Simulation summary

Formula, Symmetry, Case, Functional, Result, lab value
MoSiO5, Cc, -, DFT-HSE06, calculated minimum direct band gap 3.65 eV, -
CuCr2O4(SO4)2, P21/c, -, DFT-r2SCAN, calculated minimum direct band gap 0.05 eV, -
boron thiophosphate, I222, -, DFT-HSE06, calculated minimum direct band gap 3.50 eV, "BPS4 (alloy, Ibam): band gap 3.3 eV (UV-vis-NIR spectroscopy)"
La2ScAlO6, C2/m, -, DFT-HSE06, calculated minimum direct band gap 5.57 eV; density 6.17 g/cm3; ΔE vs. competing phases 22 meV per atom, -
ordered Cs0.5Rb0.5Se, Imm2, -, DFT-HSE06, calculated minimum direct band gap 2.42 eV, -
K2SrSn4, C2/c, nonmagnetic calculation, DFT-PBE, calculated minimum direct band gap 0.98 eV, -
rubidium cadmium trichloride, Pnma, -, DFT-HSE06, calculated minimum direct band gap 5.23 eV, -
LaCOB, Cm, -, DFT-HSE06, calculated minimum direct band gap 6.06 eV, -
Th3Pt3Bi4, R3m, -, DFT-HSE06, calculated minimum direct band gap 0.76 eV, -
RbBaLaTi3O9, Cm, -, DFT-HSE06, calculated minimum direct band gap 3.77 eV, -
LaOSe, Cmce, -, r2SCAN+rVV10, calculated minimum direct band gap 1.72 eV, -
Rb3NbSe4, I-43m, -, DFT-PBE, calculated minimum direct band gap 1.83 eV, -